First-principles data

Pa3LiRb4S8 (R-3m) by r2SCAN+rVV10 => volume 27.3 Å³ per atom
chalcopyrite MgSiAs2, +0.8% biaxial strain in the (100) plane by DFT (PBEsol) => volume 23.6 Å³ per atom
GaInLi2SSe3 (P1) by PET-OMat-S (machine-learned potential) => volume 24.6 Å³ per atom
ZnGaPS (R3m) by DFT (r2SCAN) => volume 20.0 Å³ per atom
GaIn2B2N5 (R3m) by PET-OMat-S (machine-learned potential) => volume 11.0 Å³ per atom
TiZn2GeN4 (I-4) by DFT (r2SCAN) => volume 11.7 Å³ per atom
SnPb7S6Se2 (C2/m), -1.5% biaxial strain in the (100) plane by hybrid DFT (HSE06) => volume 26.6 Å³ per atom
ZnHOF (Pmn21) by DFT (r2SCAN) => volume 9.0 Å³ per atom [experiment: ZnHOF (Pnma): volume = 9.38 Å³/atom (diffraction)]